First-principles data

r2SCAN gives FePS (P21/c) a ΔHf of -0.50 eV atom⁻¹. When RhHf (Pm-3m) is measured, the formation enthalpy is -192 kJ/mol. PBE gives B2 RhHf a ΔHf of -0.82 eV atom⁻¹. r2SCAN gives Pt4NiKSi3 (Cmcm) a ΔHf of -0.66 eV atom⁻¹. r2SCAN gives NaTl2F3 (I4/mmm) a ΔHf of -2.18 eV atom⁻¹. PBEsol gives Li3RbI4 (Pm-3m) a ΔHf of -1.29 eV atom⁻¹. PBEsol gives La3Ni2Cu2Zn4 (Immm) a ΔHf of -0.28 eV atom⁻¹. r2SCAN+U gives Mn2WF7 (P-1) a ΔHf of -2.70 eV atom⁻¹. Experimentally, Ti3Al (P63/mmc) has a formation enthalpy of -0.2602 eV/atom (300 K). r2SCAN gives trititanium aluminide (P63/mmc) a ΔHf of -0.30 eV atom⁻¹. PBE predicts that NiTaSi2 (Cmcm) has a ΔHf of -0.31 eV atom⁻¹. r2SCAN predicts that ScPd3Be (Pm-3m) has a ΔHf of -0.56 eV atom⁻¹. r2SCAN+rVV10 gives La(OH)3·5H2O (P1) a ΔHf of -1.35 eV atom⁻¹. r2SCAN predicts that RbCo2O6 (Fd-3m) has a ΔHf of -0.86 eV atom⁻¹. r2SCAN gives Mg2RhB6 (Pmma) a ΔHf of -0.26 eV atom⁻¹. Experiment gives CoAl2O4 (Fd-3m) a formation enthalpy of -1946.8 kJ/mol (cubic, 298 K). r2SCAN+U gives CoAl2O4 (Fd-3m) a ΔHf of -2.83 eV atom⁻¹. rev-vdW-DF2 gives Lu2NBr2 (R-3m) a ΔHf of -1.77 eV atom⁻¹. In experiments on CuCl (nantokite, F-43m), the formation enthalpy is -137.2 kJ/mol (298 K). PBE+D3(BJ) predicts that copper(I) chloride (Fm-3m) has a ΔHf of -0.26 eV atom⁻¹. r2SCAN predicts that SrGeB2O6 (Pa-3) (ISPIN = 1) has a ΔHf of -2.47 eV atom⁻¹. Experiment gives LiBF4 (orthorhombic) a formation enthalpy of -1876 kJ/mol (298.15 K). HSEsol predicts that lithium tetrafluoroborate (I-42m) has a ΔHf of -3.11 eV atom⁻¹. LDA gives In3NP2 (P3m1) a ΔHf of -0.05 eV atom⁻¹. r2SCAN+rVV10 predicts that CrCsSe2 (R-3m) has a ΔHf of -1.09 eV atom⁻¹. r2SCAN+D4 predicts that Hg2SbF7 (C2/m) has a ΔHf of -2.04 eV atom⁻¹. r2SCAN predicts that MgClF (Pmmn) has a ΔHf of -2.89 eV atom⁻¹. PBE gives Li8Se3S (Pm-3m) a ΔHf of -1.29 eV atom⁻¹. r2SCAN predicts that ZnRu3Lu2 (P63/mmc) (ISPIN = 1) has a ΔHf of -0.35 eV atom⁻¹. Experimentally, CsClO4 (H0_2, Pnma) has a formation enthalpy of -434.4 kJ/mol (298.15 K). HSE06 predicts that cubic cesium perchlorate has a ΔHf of -0.64 eV atom⁻¹. HSE06+D3 gives HfZnSe3 (Cmc21) a ΔHf of -1.13 eV atom⁻¹. r2SCAN+U+rVV10 gives PdMnRb2Br6 (P4/mbm) a ΔHf of -1.31 eV atom⁻¹. r2SCAN+rVV10 gives Tl4TeO5 (P-1) a ΔHf of -0.99 eV atom⁻¹. PBE gives NiTmGe2 (Immm) a ΔHf of -0.68 eV atom⁻¹. As measured, GeF2 (P212121) has a formation enthalpy of -157.35 kcal/mol (298 K). r2SCAN+D4 gives germanium difluoride (P212121) a ΔHf of -2.20 eV atom⁻¹. r2SCAN gives Au4Pd (I4/m) a ΔHf of -0.07 eV atom⁻¹. r2SCAN gives LiGe2BN4 (Pc) a ΔHf of -0.54 eV atom⁻¹.